formula; symmetry; system; lab value; functional; remark; calculated E_gap [eV]
AlB2N3; I-4m2, tetragonal; +1% biaxial strain in the (100) plane, other dimensions held; -; HSE06@PBE; -; 4.46
ordered Hf0.8Zr0.2O2; C2/m, monoclinic; -; -; r2SCAN; -; 4.19
GaAl2N3; P3m1, trigonal; -1% biaxial strain in the (0001) plane; GaAl2N3 (alloy, P63mc): band gap 4.87 eV (film, optical transmittance and reflectance); HSE06; -; 4.23
AlB2N2P; P3m1; +1.5% biaxial strain in the (0001) plane; -; LDA; doubtful: the gap is so narrow that the bands may be crossed or inverted; 0.09